{"formula": "Ta2Nb7", "sg": "C2/m", "case": "at 6 GPa", "xc": "GGA-PBEsol", "calculated band gap [eV]": 0.0}
{"formula": "Ba4PbSeI2", "sg": "P2/m", "xc": "rSCAN", "calculated band gap [eV]": 0.0}
{"formula": "NaPrO2", "sg": "I41/amd", "xc": "HSE06 hybrid DFT", "remark": "4f levels left out", "calculated band gap [eV]": 4.9}
{"formula": "carbon subsulfide (C3S2)", "sg": "Cmce", "xc": "HSE06+D3", "calculated band gap [eV]": 2.9}
{"formula": "chalcopyrite silver gallium sulfide", "case": "biaxially strained by -1.6% in the (110) plane", "xc": "HSE06 hybrid DFT", "calculated band gap [eV]": 2.3, "experiment": "unstrained AgGaS2 (I-42d): band gap 2.7 eV"}
{"formula": "TaWReSe6", "sg": "P1", "xc": "HSE06+D3", "calculated band gap [eV]": 1.4}
{"formula": "LaPrCr2O8", "sg": "I-4m2", "xc": "HSE06 hybrid DFT", "remark": "4f levels left out", "calculated band gap [eV]": 2.2}
{"formula": "Mg2Pt5Si3", "sg": "Cmc21", "xc": "r2SCAN meta-GGA", "calculated band gap [eV]": 0.0}
{"formula": "Be2PN3", "sg": "Cmc21", "xc": "HSE06 hybrid DFT", "calculated band gap [eV]": 6.3}
{"formula": "YMnNi2", "sg": "R-3m", "xc": "r2SCAN meta-GGA", "calculated band gap [eV]": 0.0}
{"formula": "rutile germanium dioxide", "case": "ε = +2% along [001], all other strain components zero", "xc": "QSGW", "calculated band gap [eV]": 4.8, "experiment": "unstrained GeO2 (rutile, P42/mnm): band gap 4.68 eV"}
{"formula": "m-lanthanum vanadate", "xc": "HSE06 hybrid DFT", "calculated band gap [eV]": 5.3, "experiment": "band gap 3.5 eV (monoclinic monazite, powder)"}
{"formula": "AgCd2GaTe4", "sg": "I-42m", "xc": "HSE06 hybrid DFT", "calculated band gap [eV]": 1.4}
{"formula": "quartz-type gallium phosphate", "xc": "r2SCAN meta-GGA", "calculated band gap [eV]": 5.4, "experiment": "band gap 7.1 eV"}
{"formula": "Zr2CI2", "sg": "P-3m1", "xc": "HSE06 hybrid DFT", "calculated band gap [eV]": 0.0}
{"formula": "K2ZnCdSTe2", "sg": "Cm", "xc": "HSE06 hybrid DFT", "calculated band gap [eV]": 2.5}
{"formula": "orthorhombic strontium stannate", "sg": "Pnma", "xc": "HSE06 hybrid DFT", "calculated band gap [eV]": 3.5, "experiment": "optical gap 4.06 eV (perovskite)"}
{"formula": "PdAg2Au2", "sg": "P-1", "xc": "HSE06 hybrid DFT", "calculated band gap [eV]": 0.0}
{"formula": "AgC3N2H6S", "sg": "P-1", "xc": "HSE06 hybrid DFT", "calculated band gap [eV]": 4.4}
{"formula": "BaPdRuSi2", "sg": "I-4m2", "xc": "r2SCAN meta-GGA", "calculated band gap [eV]": 0.0}
{"formula": "Y2CoZn", "sg": "P4/mmm", "case": "(110)-oriented surface, slab thickness = 9.6 Å", "xc": "HSEsol", "calculated band gap [eV]": 0.0}
{"formula": "Ta3VRh4", "sg": "I4/mmm", "xc": "GGA-PBEsol", "calculated band gap [eV]": 0.0}
{"formula": "RbLiZrS3", "sg": "Cmcm", "xc": "r2SCAN meta-GGA", "calculated band gap [eV]": 1.7}
{"formula": "Ta4AlW5", "sg": "P4/mmm", "case": "biaxially strained by +1.2% in the (100) plane", "xc": "MS1", "calculated band gap [eV]": 0.0}
{"formula": "Ce4CIBr4", "sg": "C2/m", "xc": "HSE06 hybrid DFT", "calculated band gap [eV]": 0.0}
{"formula": "CaP4", "sg": "P21/c", "xc": "HSE06 hybrid DFT", "calculated band gap [eV]": 1.1}
{"formula": "C4H8N2O3", "sg": "P21", "case": "at 1 GPa", "xc": "HSE06+D3", "calculated band gap [eV]": 6.0, "experiment": "C4H8N2O3 (P21) at ambient pressure: optical gap 4.95 eV (powder, 300 K, optical absorption onset)"}
{"formula": "Ti4Ru", "sg": "R-3m", "case": "(11-20)-oriented surface, slab thickness = 6.6 Å", "xc": "HSE06 hybrid DFT", "calculated band gap [eV]": 0.0}
{"formula": "Ag2CoSnS4", "sg": "I-42m", "case": "biaxially strained by -1.6% in the (100) plane", "xc": "HSE06 hybrid DFT", "calculated band gap [eV]": 1.6}
{"formula": "ScGaN2", "sg": "Cm", "case": "ε = +2% along [010], all other strain components zero", "xc": "DD-r2SCANH", "calculated band gap [eV]": 3.2}
{"formula": "CrB", "sg": "Cmcm", "xc": "r2SCAN+SOC", "calculated band gap [eV]": 0.0, "experiment": "band gap 0 eV (orthorhombic, Bf type, metallic, no gap)"}
{"formula": "Y3ScO4Br4", "sg": "Amm2", "xc": "HSE06 hybrid DFT", "calculated band gap [eV]": 5.2}